First-principles data

MgCoO3 in P-1 by HSE06 hybrid DFT -> maximum absolute site-projected moment within Co spheres 0.94 μB
K2ScCrO4 in P2/m by HSE06 hybrid DFT -> maximum absolute site-projected moment within Cr spheres 2.54 μB
CrF6TlZn in No. 149 by HSE06 hybrid DFT -> maximum absolute site-projected moment within Cr spheres 2.44 μB
Br6TiU in No. 12 by HSE06 hybrid DFT -> maximum absolute site-projected moment within U spheres 2.09 μB, maximum absolute site-projected moment within Ti spheres 1.46 μB
Cs3UBr2Cl6 in C2/m by HSE06 hybrid DFT -> maximum absolute site-projected moment within U spheres 1.07 μB
BaIO6Pd in No. 5 by HSE06 hybrid DFT -> maximum absolute site-projected moment within Pd spheres 0.57 μB, maximum absolute site-projected moment within O spheres 0.12 μB
IMg2Na2O6 in No. 12 by HSE06 hybrid DFT -> maximum absolute site-projected moment within O spheres 0.14 μB, maximum absolute site-projected moment within I spheres 0.11 μB
BF6InMn in No. 5 by HSE06 hybrid DFT -> maximum absolute site-projected moment within Mn spheres 4.07 μB
HfV2O6 in C2/m by HSE06 hybrid DFT -> maximum absolute site-projected moment within V spheres 0.73 μB
Cr2FeKO9 in No. 11 by HSE06 hybrid DFT -> maximum absolute site-projected moment within Fe spheres 3.96 μB, maximum absolute site-projected moment within O spheres 0.16 μB
O12Rh2Y5 in No. 12 by HSE06 hybrid DFT -> maximum absolute site-projected moment within Rh spheres 0.74 μB, maximum absolute site-projected moment within O spheres 0.29 μB
Hg3PaS2Cl6 in C2/m by HSE06 hybrid DFT -> maximum absolute site-projected moment within Pa spheres 0.90 μB
BrF2MnNa in No. 11 by HSE06 hybrid DFT -> maximum absolute site-projected moment within Mn spheres 4.14 μB
Cl6FeTlY in No. 5 by HSE06 hybrid DFT -> maximum absolute site-projected moment within Fe spheres 3.63 μB
LaO12Sr3V4 in No. 87 by HSE06 hybrid DFT -> maximum absolute site-projected moment within V spheres 1.17 μB
Cu2NiSiO5 in C2/m by HSE06 hybrid DFT -> maximum absolute site-projected moment within Ni spheres 1.72 μB, maximum absolute site-projected moment within Cu spheres 0.74 μB, maximum absolute site-projected moment within O spheres 0.13 μB
CsAcCoO4 in P21/m by HSE06 hybrid DFT -> maximum absolute site-projected moment within Co spheres 3.02 μB, maximum absolute site-projected moment within O spheres 0.43 μB
orthorhombic BiCrO3 by HSE06 hybrid DFT -> maximum absolute site-projected moment within Cr spheres 2.44 μB [measured: BiCrO3 (monoclinic distorted perovskite, C2/c): ordered moment 2.55 μB (powder, for Cr, neutron diffraction)]
AgF6GaK in No. 5 by HSE06 hybrid DFT -> maximum absolute site-projected moment within Ag spheres 0.64 μB
Cl6CuMn in No. 12 by HSE06 hybrid DFT -> maximum absolute site-projected moment within Mn spheres 3.17 μB, maximum absolute site-projected moment within Cu spheres 0.65 μB, maximum absolute site-projected moment within Cl spheres 0.13 μB
NaO5UV in No. 15 by HSE06 hybrid DFT -> maximum absolute site-projected moment within U spheres 0.93 μB, maximum absolute site-projected moment within V spheres 0.70 μB
F6FrVZn in No. 74 by HSE06 hybrid DFT -> maximum absolute site-projected moment within V spheres 1.53 μB
CaCrO7P2 in No. 2 by HSE06 hybrid DFT -> maximum absolute site-projected moment within Cr spheres 3.17 μB
Cr2O8RhW in No. 65 by HSE06 hybrid DFT -> maximum absolute site-projected moment within Cr spheres 2.33 μB, maximum absolute site-projected moment within Rh spheres 0.36 μB, maximum absolute site-projected moment within O spheres 0.18 μB
BiCr2O6Sr in No. 1 by HSE06 hybrid DFT -> maximum absolute site-projected moment within Cr spheres 2.38 μB
Bi2CuF12 in No. 2 by HSE06 hybrid DFT -> maximum absolute site-projected moment within Cu spheres 0.84 μB
BiCr2O8Y in No. 22 by HSE06 hybrid DFT -> maximum absolute site-projected moment within Cr spheres 0.80 μB
Cu2NiO4 in No. 15 by HSE06 hybrid DFT -> maximum absolute site-projected moment within Ni spheres 1.72 μB
Cl6MnRbSb in No. 149 by HSE06 hybrid DFT -> maximum absolute site-projected moment within Mn spheres 4.51 μB
NaCoAsCl6 in P312 by HSE06 hybrid DFT -> maximum absolute site-projected moment within Co spheres 2.69 μB
Ta3Te2S4 in P3m1 by HSE06 hybrid DFT -> maximum absolute site-projected moment within Ta spheres 0.36 μB, maximum absolute site-projected moment within Te spheres 0.13 μB
Co2N2Ra in No. 140 by HSE06 hybrid DFT -> maximum absolute site-projected moment within Co spheres 1.85 μB